{"compound": "Mg2Rh2Ga", "space_group": "P4/mbm", "method": "r2SCAN", "bulk elastic modulus [GPa]": 117}
{"compound": "Sc-Zr-In compound ScZrIn6", "space_group": "P4/mmm", "method": "r2SCAN", "bulk elastic modulus [GPa]": 73}
{"compound": "apatite-type Ba5Mn3O12F", "method": "r²SCAN+U", "bulk elastic modulus [GPa]": 66}
{"compound": "ScPo", "space_group": "P63/mmc", "method": "r2SCAN", "bulk elastic modulus [GPa]": 56}
{"compound": "sylvanite AgAuTe4", "method": "revTPSS", "bulk elastic modulus [GPa]": 35, "measured": "bulk modulus 41.1 GPa (low-pressure monoclinic P2/c, single crystal, 300 K, high-pressure XRD)"}
{"compound": "La8AsSe3S4", "space_group": "R-3m", "method": "r²SCAN+rVV10", "bulk elastic modulus [GPa]": 80}
{"compound": "vanadium nickel silicide VNiSi", "space_group": "Pnma", "method": "r2SCAN", "bulk elastic modulus [GPa]": 214}
{"compound": "bismuth scandium telluride BiSc3Te2", "space_group": "I4/mmm", "method": "r²SCAN+rVV10", "bulk elastic modulus [GPa]": 68}